Calculations on body-centered cubic Ta with r²SCAN yield a density of 16.65 g/cm³, an energy above competing phases of 9 meV/atom, a cohesive energy of 7.96 eV/atom and a states at Fermi level of 1.23 per eV per atom. Experimentally, it has a density of 16.654 g/cm³ (given as specific gravity) and a cohesive energy of 187 kcal/mol (298 K).

With r²SCAN+rVV10, we obtain for rubidium copper bromide (RbCuBr₂) (I4/mcm, No. 140) a density of 4.04 g/cm³, an energy above competing phases of 43 meV/atom and a cohesive energy of 3.11 eV/atom.

Calculations on TlCrCl3 (Cc) with r²SCAN+U yield a density of 4.69 g/cm³ and an energy above competing phases of -6 meV/atom.

With r²SCAN, we obtain for rock-salt LaSe a density of 6.36 g/cm³, an energy above competing phases of -114 meV/atom, a cohesive energy of 5.49 eV/atom and a states at Fermi level of 0.64 per eV per atom. When LaSe (Fm-3m) is measured, the cohesive energy is 1062 kJ/mol (extrapolated to 0 K from high temperature, Knudsen effusion mass spectrometry).

Calculations on rubidium copper aluminum fluoride (Rb₂Cu₃AlF₁₂) (C2, No. 5) with r²SCAN yield a density of 4.03 g/cm³, an energy above competing phases of 8 meV/atom and a cohesive energy of 4.10 eV/atom.

Calculations on sodium cobalt hydride (Na₃CoH₆) (Fm3̄m, No. 225) with r²SCAN yield a density of 2.28 g/cm³, an energy above competing phases of 20 meV/atom and a cohesive energy of 2.49 eV/atom.

With r²SCAN+rVV10, we obtain for KBaGaTe5 (I4) a density of 5.52 g/cm³, an energy above competing phases of 25 meV/atom and a cohesive energy of 3.27 eV/atom.

With r²SCAN, we obtain for K2NiAs2 (Cmcm) a density of 3.61 g/cm³, an energy above competing phases of -34 meV/atom and a cohesive energy of 2.95 eV/atom.

With r²SCAN, we obtain for Ga2GeO5 (C2/m) a density of 6.20 g/cm³, an energy above competing phases of 41 meV/atom and a cohesive energy of 4.92 eV/atom. Experimentally, Ga2GeO5 (Pnnm) has a density of 4.98 g/cm³.

Calculations on CaMnO2 (I41/amd) with r²SCAN+U yield a density of 4.28 g/cm³ and an energy above competing phases of 17 meV/atom.

Calculations on the K-Au compound K₅Au₉ (R3m, No. 160) with r²SCAN yield a density of 9.61 g/cm³, an energy above competing phases of 18 meV/atom, a cohesive energy of 2.83 eV/atom and a states at Fermi level of 0.25 per eV per atom.

Calculations on the Cs-Na-Bi compound CsNa₂Bi (Pmmn, No. 59) with r²SCAN+rVV10 yield a density of 4.04 g/cm³, an energy above competing phases of 3 meV/atom and a cohesive energy of 1.91 eV/atom.

Calculations on NaBO₂ (Fd3̄m, No. 227) with GGA-PBE yield a density of 2.79 g/cm³, an energy above competing phases of 295 meV/atom and a cohesive energy of 5.36 eV/atom. Experimentally, NaBO2 (R-3c) has a density of 2.46 g/cm³ (298 K).

Calculations on mercury zinc sulfide (HgZnS₂) (I4̄2d, No. 122) with r²SCAN yield a density of 6.10 g/cm³, an energy above competing phases of 22 meV/atom and a cohesive energy of 2.53 eV/atom.

With r²SCAN, we obtain for ytterbium iridium hydride (YbIrH₃) (Pm3̄m, No. 221) a density of 12.55 g/cm³, an energy above competing phases of 80 meV/atom, a cohesive energy of 3.80 eV/atom and a states at Fermi level of 0.54 per eV per atom.

With r²SCAN+U, we obtain for rubidium potassium iron fluoride (Rb₂KFeF₆) (P2₁/c, No. 14) a density of 3.62 g/cm³ and an energy above competing phases of -19 meV/atom.

Calculations on O3-NaRhO₂ with GGA-PBEsol yield a density of 6.089 g/cm³, a mean distance to the nearest neighbour of 2.141 Å, a lattice constant a of 3.126 Å, a lattice constant c of 15.27 Å and a mean distance from the Rh site to its 6 nearest neighbours of 2.063 Å. When it is measured, a = 3.097, c = 15.527 Å (diffraction).

Calculations on CoBO₃ (P2₁/c, No. 14) with r²SCAN yield a density of 5.10 g/cm³, an energy above competing phases of 62 meV/atom and a cohesive energy of 5.76 eV/atom.

With r²SCAN, we obtain for the Sc-Fe-Ga compound ScFe₂Ga (I4/mmm, No. 139) a density of 6.36 g/cm³, an energy above competing phases of 245 meV/atom, a cohesive energy of 4.15 eV/atom and a states at Fermi level of 0.55 per eV per atom.

Calculations on the Zr-Ti-Fe compound ZrTiFe₄ (F4̄3m, No. 216) with r²SCAN yield a density of 7.11 g/cm³, an energy above competing phases of 0 meV/atom, a cohesive energy of 5.05 eV/atom and a states at Fermi level of 0.66 per eV per atom.

With r²SCAN+D3, we obtain for lithium aluminum telluride (LiAlTe₂) (P3m1, No. 156) a density of 4.14 g/cm³.

Calculations on thallium lead bromide (TlPb₂Br₅) (I4/mcm, No. 140) with r²SCAN+rVV10 yield a density of 6.89 g/cm³, an energy above competing phases of -13 meV/atom and a cohesive energy of 3.04 eV/atom.

With r²SCAN, we obtain for the Li-Ga-Al compound LiGaAl (Cmcm, No. 63) a density of 3.62 g/cm³, a cohesive energy of 2.86 eV/atom and a states at Fermi level of 0.21 per eV per atom.

Calculations on strontium ruthenium hydride (Sr₂RuH₆) (Fm3̄m, No. 225) with r²SCAN yield a density of 4.29 g/cm³, an energy above competing phases of -260 meV/atom and a cohesive energy of 3.36 eV/atom. As measured, it has a density of 4.25 g/cm³ (fluorite-type metal lattice).

Calculations on KNi₂TeSe (P4/mmm, No. 123) with r²SCAN yield a density of 5.47 g/cm³, an energy above competing phases of 35 meV/atom, a cohesive energy of 3.54 eV/atom and a states at Fermi level of 0.45 per eV per atom.

With r²SCAN, we obtain for WO3 (Ima2) a density of 7.08 g/cm³, an energy above competing phases of 19 meV/atom and a cohesive energy of 6.42 eV/atom. In experiments on WO3 (P21/c), the density is 7.16 g/cm³ (crystalline, approximate) and the cohesive energy is 2439.8 kJ/mol (atomisation enthalpy at 298 K).

With GGA-PBE, we obtain for the Co-Zn compound CoZn (Pm3̄m, No. 221) a density of 8.66 g/cm³, an energy above competing phases of 97 meV/atom, a cohesive energy of 3.02 eV/atom and a states at Fermi level of 1.75 per eV per atom.

Calculations on Y2Cu2O5 (Pna21) with r²SCAN yield a density of 5.42 g/cm³, an energy above competing phases of 30 meV/atom and a cohesive energy of 5.81 eV/atom.

With r²SCAN, we obtain for KAlSn (Pnma) a density of 3.69 g/cm³, an energy above competing phases of 44 meV/atom, a cohesive energy of 2.77 eV/atom and a states at Fermi level of 0.04 per eV per atom.

With GGA-PBE, we obtain for the Ba-Hg-Pb compound Ba₅Hg₃Pb₃ (P6̄m2, No. 187) a density of 7.70 g/cm³, an energy above competing phases of 121 meV/atom, a cohesive energy of 2.17 eV/atom and a states at Fermi level of 0.71 per eV per atom.

With r²SCAN+U, we obtain for uranium oxide (UO) (R3̄m, No. 166) a density of 13.55 g/cm³, an energy above competing phases of 359 meV/atom and a states at Fermi level of 0.34 per eV per atom. In the lab, UO (rock salt, Fm-3m) shows a density of 14 g/cm³ (from lattice constant 4.93 A).

With r²SCAN+rVV10, we obtain for the Pd-In compound PdIn₂ (I4/mcm, No. 140) a density of 9.23 g/cm³, an energy above competing phases of 49 meV/atom, a cohesive energy of 3.69 eV/atom and a states at Fermi level of 0.38 per eV per atom.